| crystal | space group | case | theory | atomic volume [Å3/atom] | observed |
|---|---|---|---|---|---|
| CuIn2PSe2 | I-4m2 | 8 GPa | SCAN+rVV10 | 22.3 | - |
| magnesium titanium vanadium nitride (MgTiVN3) | P63mc | - | r2SCAN | 9.2 | - |
| Ca2PdIn | Cmmm | - | r2SCAN | 24.8 | - |
| Ge3PPt4Sr2 | P-4m2 | - | r2SCAN | 19.4 | - |
| NiAgIn2 intermetallic | P-3m1 | - | r2SCAN | 20.0 | - |
| TiPt3 intermetallic | Pmmn | - | EAM (force field) | 15.6 | TiPt3 (P-3m1): volume = 14.61 Å³/atom (diffraction) |
| D022 VNi3 | I4/mmm | +0.8% uniaxial strain along [001] | MEAM (force field) | 12.0 | unstrained VNi3 (I4/mmm): volume = 11.14 Å³/atom (diffraction) |
| La6Zn4AlIn intermetallic | I4/mmm | - | PBEsol | 26.0 | - |
| Pr3CdN | Pm-3m | - | r2SCAN | 26.2 | - |
| SnGeTe2 | P4/mmm | - | LDA | 27.9 | - |
| Sn4HgSeTe4 | I4mm | - | r2SCAN | 30.6 | - |
| hafnium tantalum tungsten silicide (Hf2TaWSi2) | P-4m2 | - | rev-vdW-DF2 | 17.2 | - |